monoclinic CrFO₄Y (C2/m, No. 12)
functional: DFT (r2SCAN)
electron effective mass along an axis tilted 7 degrees from [101̄]: 1.7 m0
electron effective mass along [010]: 2.5 m0
electron effective mass along an axis tilted 12 degrees from [101]: 2.7 m0

rhombohedral Cr₃O₂₄S₆Zn (R3, No. 146)
functional: r2SCAN+U
per-atom electron population of the occupied Zn(3d) states: 10
mean energy of the filled zinc 3d states measured from the Fermi level: -3.83 eV
per-atom electron population of the occupied Cr(3d) states: 4.0
mean energy of the filled chromium 3d states measured from the Fermi level: -2.71 eV
per-atom electron population of the occupied S(3p) states: 1.2
mean energy of the filled sulfur 3p states measured from the Fermi level: -6.75 eV

calcite-type indium(III) borate (R3̄c, No. 167), O-site C (CO)
functional: r2SCAN with HSE06 band edges
remark: further charges may be stable
number of unpaired electrons (q = +4): 0.00
number of unpaired electrons (q = +2): 0.00
number of unpaired electrons (q = +1): 1
number of unpaired electrons (q = 0): 0.00
number of unpaired electrons (q = -1): 1

monoclinic LaO₆RhTi (C2, No. 5)
functional: DFT (r2SCAN)
average volume of lanthanum atoms by Bader partitioning: 18.3 Å³
average volume of rhodium atoms by Bader partitioning: 10.3 Å³
average volume of titanium atoms by Bader partitioning: 7.0 Å³
average volume of oxygen atoms by Bader partitioning: 13.4 Å³

triclinic C₁₂H₁₃CsO₉ (P1̄, No. 2)
functional: r2SCAN+rVV10
E above hull: 151 meV/atom
atomization energy per atom: 4.95 eV/atom
crystallographic density Dx: 2.19 g/cm^3

rhombohedral BaCa₂O₈V₂ (R3̄, No. 148)
functional: DFT (r2SCAN)
square root of the per-axis mean-square displacement (MSD) of Ba at 298 K: 0.098 Å
square root of the per-axis mean-square displacement (MSD) of Ca at 298 K: 0.095 Å
square root of the per-axis mean-square displacement (MSD) of V at 298 K: 0.075 Å
square root of the per-axis mean-square displacement (MSD) of O at 298 K: 0.101 Å

tetragonal AlBiCl₄Se (I4̄, No. 82)
functional: r2SCAN+rVV10
formation energy: -1.41 eV/atom

cubic Al₃MgSi₄ (Im3̄m, No. 229)
functional: DFT (r2SCAN)
energy width of the hyperbolic regime: 0.00 eV
CIELAB chroma: 2
L*: 96
a* (redness/greenness): -2
b*: -1
minimum plasma energy over polarizations: 12.45 eV

triclinic SScSeTe₂Y (P1, No. 1), (001) face
functional: DFT (r2SCAN)
surface energy σ: 0.29 J m⁻²

orthorhombic Au₂PdTi (Pmmn, No. 59)
functional: DFT (r2SCAN)
shear modulus G: 60 GPa
E: 162 GPa

hexagonal Hf₂PTe (P6₃/mmc, No. 194)
functional: DFT (r2SCAN)
unscreened Drude ħω_p: 4.20 eV
minimum Drude plasma frequency over polarization directions: 3.03 eV
lowest plasmon energy: 19.22 eV
plasmonic quality factor −ε1/ε2 at 633 nm: 0.05
solar energy absorption of an opaque layer: 49 %
light transmittance τv of a 10 nm layer: 43 %

trigonal Al₂CNNb₄ (P3̄m1, No. 164)
functional: DFT (r2SCAN)
unscreened Drude ħω_p: 3.66 eV
minimum Drude plasma frequency over polarization directions: 1.66 eV
solar energy absorption of an opaque layer: 47 %
light transmittance τv of a 10 nm layer: 25 %
average interband dielectric loss factor ε″ over the 800–2500 nm band: 27

cubic CdF₆LiRb₂ (Fm3̄m, No. 225), Li-site Na (NaLi), site fraction 1/4
functional: DFT (PBEsol)
average DOS within approximately ±0.4 eV of the Fermi level: 0.575 states/eV per atom

amorphous Zn₀.₅₈Sn₀.₃₁Mg₀.₁₁Ox
functional: r2SCAN+rVV10
remark: a learned potential made the glass
mean Born effective charge of magnesium: 2.09 e
mean Born effective charge of oxygen: -2.05 e
mean Born effective charge of tin: 3.92 e
mean Born effective charge of zinc: 2.13 e

tetragonal tricopper silicide (I4/mmm, No. 139)
functional: DFT (r2SCAN)
shear modulus G: 64.7 GPa
E: 171 GPa
Poisson coefficient: 0.32
crystallographic density Dx: 7.82 g/cm^3
K: 162 GPa
universal anisotropy index (5G_V/GR + KV/KR − 6): 0.57

Hf2RuRh (P4/mmm)
functional: DFT (PBEsol)
ΘD (elastic): 279.1 K

trigonal Br₆CaNaPu (P3̄1c, No. 163)
functional: r2SCAN+U
EFG Vzz (Na): 0.037 ×10²¹ V/m²
Na-site field-gradient asymmetry parameter: 0.96
unsigned quadrupole coupling constant (QCC) of Na: 0.094 MHz
Na NQR frequency ν_NQR (highest line): 0.054 MHz
EFG Vzz (Ca): 0.36 ×10²¹ V/m²
Ca-site field-gradient asymmetry parameter: 0.06

orthorhombic Au₆Cu₅ (Immm, No. 71), (112) face
functional: DFT-LDA
E_vac − EF: 5.20 eV

NiAl (110) on YB₆ (111)
functional: r2SCAN+rVV10
ideal work of separation (W_sep): 1.94 J m⁻²
adhesion energy Wad (capped at twice the metal's surface energy): 1.94 J m⁻²
Young's contact angle: 92 deg
interface distance d_int: 1.66 Å

orthorhombic copper zinc tin sulphide (Aem2, No. 39)
functional: DFT (PBEsol)
volume per atom: 19.6 Å³/atom
lab value: Cu2ZnSnS4 (I-4): volume = 20.02 Å³/atom (293 K, diffraction)

monoclinic PbRb₂Se₄Zn₂ (C2/m, No. 12)
functional: r2SCAN+rVV10
conduction-band effective mass at 7° from the a axis: 0.20 m0
electron effective mass along [010]: 0.90 m0
electron effective mass me* at 7° from the (001) normal: 3.8 m0

MnFe3Si8 (P4/mmm), (001) surface, ending in Si over Fe, Si, Si, Fe, Si, Si and Mn and, on the other side, ending in Si over Fe, Si, Si and Mn
functional: DFT (r2SCAN)
average surface energy: 2.35 J m⁻²
isotropic part of the mean tensile surface stress: 3.4 N/m

Sr3Ta6Si4O26 (P-62m), Fe on Ta's site, in the growth that favours it most
functional: r2SCAN with HSE06 band edges
remark: further charges may be stable
charge-state 0 formation energy (EF at the VB maximum): 2.42 eV
charge-state -1 formation energy (EF at the VB maximum): 4.17 eV
charge-state -2 formation energy (EF at the VB maximum): 6.17 eV

monoclinic Rh₂Te₆V (C2/m, No. 12)
functional: r2SCAN+rVV10
density of states at the Fermi level: 0.38 per eV per atom

monoclinic magnesium aluminium oxide (Cm, No. 8)
functional: DFT (r2SCAN)
closest Al–O contact distance: 1.79 Å
closest Mg–O contact distance: 1.91 Å

RbNa2MnS4 (I-42m)
functional: r2SCAN+rVV10
E above hull: 122 meV/atom
atomization energy per atom: 3.36 eV/atom
crystallographic density Dx: 2.55 g/cm^3

BeCd2S3 (I-4m2)
functional: DFT (r2SCAN)
Voigt–Reuss–Hill shear modulus: 24.62 GPa
Hill-averaged Young's modulus: 66.16 GPa
second-order elastic constant C11: 107.6 GPa
second-order elastic constant C12: 36.15 GPa
second-order elastic constant C13: 61.15 GPa

triclinic LaMnN₃ (P1̄, No. 2)
functional: DFT (r2SCAN)
per-atom electron population of the occupied La(5d) states: 1.5
occupied La 5d band centre relative to the VBM: -3.30 eV
per-atom electron population of the occupied La(4f) states: 0.2
occupied La 4f band centre relative to the VBM: -1.99 eV
per-atom electron population of the occupied Mn(3d) states: 5.4
occupied Mn 3d band centre relative to the VBM: -2.50 eV

Sr3CaMn2O8 (P4mm)
functional: r2SCAN+U
total magnetic moment per atom: 0.00 μB per atom

orthorhombic Cs₂InSb (Amm2, No. 38)
functional: r2SCAN+rVV10
effective electron mass in the a direction: 0.61 m0
electron effective mass along [010]: 0.74 m0
electron effective mass along the c axis: 1.9 m0

trigonal BaGeO₆Te (P312, No. 149), temperature: 300
functional: DFT (r2SCAN)
r2SCAN Boltzmann-transport lattice thermal conductivity κl along the best-conducting direction at 300 K: 10.12 W m⁻¹ K⁻¹
directionally averaged lattice thermal conductivity κl at 300 K for a monoisotopic composition (Peierls–Boltzmann equation, r2SCAN): 8.44 W m⁻¹ K⁻¹
τ_4ph⁻¹/τ_tot⁻¹ for heat-carrying modes (r2SCAN-BTE, T = 300 K): 5.5 %
r2SCAN BTE mean free path Λ50 at 50% thermal conductivity accumulation at 300 K: 27.2 nm
a-axis lattice thermal conductivity at 300 K (r2SCAN, phonon BTE): 10.12 W m⁻¹ K⁻¹
lattice contribution to the thermal conductivity along b at 300 K (Boltzmann transport, r2SCAN meta-GGA): 10.12 W m⁻¹ K⁻¹

NiPt6Si2 (C2/m)
functional: DFT (r2SCAN)
formation energy: -0.47 eV/atom